Calculations on trigonal Sn2Sc2Se5 (P-3m1, trigonal) with r2SCAN+rVV10 yield a V/N of 25.6 Å³ per atom.
Calculations on orthorhombic Nb4MoN5 (Amm2, orthorhombic) with MACE-MPA-0 (machine-learned potential) yield a V/N of 10.7 Å³ per atom.
Calculations on tetragonal V3Mo2Fe (P4/mmm, tetragonal) with DFT-r2SCAN yield a V/N of 13.8 Å³ per atom.
Calculations on MgCdH2O2F2 (Pm) with SevenNet-0 (machine-learned potential) yield a V/N of 10.6 Å³ per atom.
With r2SCAN+rVV10, we obtain for tetragonal MgZr2Au3 (P4/mmm, tetragonal) a V/N of 18.6 Å³ per atom.
Calculations on orthorhombic NaSrAsO4 (Pnma, orthorhombic) with DFT-r2SCAN yield a V/N of 15.7 Å³ per atom.
With DFT-PBEsol, we obtain for tetragonal Nb6CoRh (P-4m2, tetragonal) (superlattice, 2/2 stacking) a V/N of 16.3 Å³ per atom.
With DFT-HSE06, we obtain for tetragonal Ti2Pt2NiCuAl2 (P-4m2, tetragonal) (under 10 GPa) a V/N of 13.4 Å³ per atom.
With optB86b-vdW, we obtain for tetragonal PtNiSi (P4/nmm, tetragonal) a V/N of 12.8 Å³ per atom.
With r2SCANh, we obtain for ceria (cerium(IV) oxide) a V/N of 13.2 Å³ per atom. In the lab, CeO2 (Fm-3m) shows a volume of 13.20 Å³/atom (diffraction).
With DFT-r2SCAN, we obtain for hexagonal SiSn (P63mc, hexagonal) (-2% (0001) biaxial strain) a V/N of 26.4 Å³ per atom.
With DFT-PBEsol, we obtain for trigonal indium(I) sulfide (P-3m1, trigonal) a V/N of 27.3 Å³ per atom.
With DFT-r2SCAN, we obtain for body-centered cubic magnesium metal a V/N of 22.5 Å³ per atom. In experiments on Mg (P63/mmc), the volume is 23.24 Å³/atom (diffraction).
With DFT-r2SCAN, we obtain for rhombohedral Ti9In4C6 (R-3m, rhombohedral) a V/N of 13.9 Å³ per atom.
Calculations on KCa2Cd2Sb3 (Pnma) with r2SCAN+rVV10 yield a V/N of 29.1 Å³ per atom.
Calculations on tetragonal Ba5Ag3 (P4/ncc, tetragonal) with DFT-r2SCAN yield a V/N of 41.4 Å³ per atom.
With DFT-r2SCAN, we obtain for orthorhombic V4Mn3Ru (Pmmm, orthorhombic) a V/N of 13.4 Å³ per atom.
With r2SCANh, we obtain for orthorhombic Be15SnSe8S8 (Fmm2, orthorhombic) a V/N of 16.6 Å³ per atom.
With DFT-r2SCAN, we obtain for tetragonal CuBe2GaTe4 (I-4, tetragonal) a V/N of 24.8 Å³ per atom.
Calculations on rhombohedral SnBi2Se2Te2 (R3m, rhombohedral) with vdW-DF-cx yield a V/N of 31.5 Å³ per atom.
With PET-OMat-S (machine-learned potential), we obtain for Ge7C (Pmm2) a V/N of 20.4 Å³ per atom.
Calculations on tetragonal Y4NiRu3 (I4/mmm, tetragonal) with DFT-r2SCAN yield a V/N of 19.5 Å³ per atom.
Calculations on rhombohedral InGa6N7 (R3m, rhombohedral) (under uniaxial strain of -0.5% in the [1-100] direction) with DFT-PBEsol yield a V/N of 11.9 Å³ per atom.
With DFT-r2SCAN, we obtain for rhombohedral Mn2Pt3S6 (R-3m, rhombohedral) a V/N of 21.8 Å³ per atom.
With DFT-r2SCAN, we obtain for tetragonal Pa2HfSnN4 (P4/mmm, tetragonal) a V/N of 17.3 Å³ per atom.
With HSE06+D3, we obtain for monoclinic C18H10Cl2N2 (P21/c, monoclinic) a V/N of 10.5 Å³ per atom. In experiments on it, the volume is 10.05 Å³/atom (113 K, diffraction).
Calculations on InSn2Bi (P4/mmm) with r2SCAN+rVV10 yield a V/N of 27.7 Å³ per atom.
Calculations on monoclinic Li2CePmSe4 (P2/m, monoclinic) with DFT-r2SCAN yield a V/N of 25.0 Å³ per atom.
Calculations on rhombohedral Mo2NiAl3 (R-3m, rhombohedral) with r2SCAN+rVV10 yield a V/N of 13.7 Å³ per atom.
With DFT-r2SCAN, we obtain for Li3Pd4Ge (I4/mmm) a V/N of 13.2 Å³ per atom.
With DFT-PBEsol, we obtain for Mo2Al3B2 (Cmmm) a V/N of 12.0 Å³ per atom.
Calculations on triclinic Al2Te2BrI (P1, triclinic) with rVV10 yield a V/N of 35.8 Å³ per atom.